Calculated properties

At the DFT-HSE06 level, PuP2IO8 (C2/m) shows a computed band gap E_g of 1.56 eV.

According to DFT-PBEsol, monoclinic Sr4NbSb3O14 (Cm) has a cell parameter a of 27.45 Å, a b lattice parameter of 3.955 Å, a c of 5.683 Å, a ρ_calc of 5.559 g cm⁻³, an average nearest-neighbor distance ⟨d_NN⟩ of 2.045 Å and a ∠(a, c) of the conventional cell of 90.03 deg.

According to DFT-HSE06, hexagonal SnP3O9 (P-6c2) has a maximum absolute local magnetic moment on Sn (atomic-sphere integration) of 0.22 μ_B.

At the r²SCAN+D3(BJ) level, orthorhombic laughing gas (N2O) (Pnma) (remark: doubtful) shows a hole effective mass (harmonic mean over directions) of 7.173 m_0.

According to LC-ωPBE, LaSeF (R-3m) (on the lattice of LaSF) has a computed band gap E_g of 8.11 eV. Experimentally, unstrained LaSeF (P4/nmm) has a band gap of 2.3 eV (powder, diffuse reflectance).

At the DFT-r2SCAN level, trigonal Mn2PtSb6 (P-31m) shows a N(E_F) of 0.33 per eV per atom.

At the r²SCAN+U and HSE06 level, monoclinic BaFeF5 (P21/c) shows a position of the strongest infrared absorption band of 501 cm⁻¹, an intensity of the strongest IR band of 204 km/mol, a sum of IR intensities of 2037 km/mol and a highest polar longitudinal optical phonon frequency of 591 cm⁻¹.

According to DFT-r2SCAN, monoclinic Mg4Ni2Ga3 (C2/m) has a ρλ figure of merit along the worst transport axis of 21.3 ×10⁻¹⁶ Ω m².